## rhombohedral ordered Na0.5Li0.5TaO3 (#146), R3 configuration, 23% heteroatomic pairs
hybrid DFT (HSE06) results
volume: 12.7 Å³ per atom

## cubic Ba2YPdO6 (#225)
DFT (r2SCAN) results
volume: 14.5 Å³ per atom

## CuAu-I ordered In0.5Ga0.5As (#115), uniaxial [001] strain of +3%
hybrid DFT (HSE06) results
volume: 25.8 Å³ per atom

## Bi2Se3 (R-3m)
GFN1-xTB (tight binding) results
volume: 24.5 Å³ per atom
experiment: volume = 28.38 Å³/atom (diffraction)

## Ga7NAs6 (R3m)
GFN1-xTB (tight binding) results
volume: 22.4 Å³ per atom

## monoclinic Rb2TbDyS4 (#10)
r²SCAN+rVV10 results
volume: 27.0 Å³ per atom

## rhombohedral RbBe2(BO3)F2 (#155)
DFT (r2SCAN) results
volume: 12.5 Å³ per atom
experiment: volume = 12.53 Å³/atom (293 K, diffraction)

## cubic Sc6Ti2N7 (#225)
DFT (r2SCAN) results
volume: 11.6 Å³ per atom